First-principles data

| crystal | symmetry | case | measured | method | result |
|---|---|---|---|---|---|
| PbAl(OH)2F3 | P-1 | - | - | r²SCAN+rVV10 | gap slope with pressure 37.0 meV/GPa; theoretical gap slope with log volume -1.98 eV; theoretical least direct gap slope with log volume -1.04 eV; hydrostatic bulk modulus 53.5 GPa |
| GeS/SnS₂ vdW heterojunction | - | - | - | r²SCAN+rVV10 | binding energy 15.2 meV/Å²; spacing 3.30 Å; interface dipole -0.0751 eV |
| monoclinic BiMnO₃ | C2/c, #15 | at T = 600 K | - | r²SCAN+U | median free path (heat carriers) 8.1 nm; median speed (heat carriers) 2.1 km/s; median lifetime (heat carriers) 3.7 ps |
| Nb₃Se₂ | I4/mmm, #139 | - | - | vdW-DF3-opt2 | barrier to sliding 5.48 meV/Å²; barrier to sliding, at the harder gap if there are two 5.48 meV/Å² |
| O₁₃Sb₆ | P2₁/m, #11 | - | - | HSE06 hybrid DFT | theoretical band gap 2.9 eV |
| ordered W₀.₅Mo₀.₅O₂ | Cmmm, #65 | at T = 600 K | - | r²SCAN+U | lattice thermal conductivity 17 W/(m K); isotopically pure lattice thermal conductivity 18 W/(m K); lattice thermal conductivity in 100 nm grains 12 W/(m K); lattice thermal diffusivity 5.4 mm²/s; isochoric heat capacity 3.23 MJ/(m³ K); heat capacity weighted anharmonic linewidth percent of frequency 2.1 |
| hexagonal BN(0001) grown on tetragonal AgAuF₄(101) | - | - | - | r²SCAN+rVV10 | work of separation 0.20 J/m²; shortest distance across 2.70 Å; interface dipole -0.80 eV |
| IrRbS₂ | R3m, #160 | - | - | r2SCAN meta-GGA | theoretical least direct gap 1.65 eV; theoretical band gap with spin-orbit coupling 1.51 eV |
| tetragonal BaNb₇O₉(001) grown on cubic YPt₃(100) | - | - | - | r²SCAN+rVV10 | work of separation 2.50 J/m²; shortest distance across 2.63 Å; contact potential -1.24 eV |
| Nb₆OTa₂ | I4/mmm, #139 | (110) surface | - | r2SCAN meta-GGA | surface energy 2.3 J/m² |
| schafarzikite-type O₄Sb₂Zn | - | - | - | the Bethe-Salpeter equation (on r²SCAN's bands) | binding energy of the lowest singlet exciton by the Bethe-Salpeter equation 0.488 eV; height of the lowest singlet exciton above the lowest triplet 242.6 meV; best-polarised oscillator strength of the first bright exciton 3.1 per nm³; total oscillator strength of the first bright exciton 1.05 per nm³; separation of the lowest singlet from the first that isn't dark 209 meV; height of the first bright exciton above the lowest singlet 282 meV |
| anatase HfO₂ | I4₁/amd, #141 | spin-restricted | HfO2 (P21/c): formation enthalpy = -1117 kJ/mol (298 K) | r2SCAN meta-GGA | formation energy -3.8 eV per atom |
| BeP₂Sn | I4̄2d, #122 | - | - | HSE06 hybrid DFT | theoretical band gap 1.6 eV |
| N₂SiSr | P2₁/c, #14 | O replacing N, site multiplicity 4, Wyckoff letter e, coordinates 0.29 0.09 0.92 | - | r²SCAN with HSE06 band edges | emission width at 300 K (hole capture at charge -1) 0.67 eV |
| AlInSe₃TeZn | P1, #1 | at T = 600 K | - | r²SCAN+rVV10 | lattice thermal conductivity 2.6 W/(m K); isotopically pure lattice thermal conductivity 2.6 W/(m K); lattice thermal conductivity in 100 nm grains 1.7 W/(m K); lattice thermal diffusivity 1.7 mm²/s; isochoric heat capacity 1.52 MJ/(m³ K); heat capacity weighted anharmonic linewidth percent of frequency 2.3 |
| anti-bixbyite N₂Zn₃ | - | - | - | r2SCAN meta-GGA | nearest neighbours (Zn–N) 1.99 Å |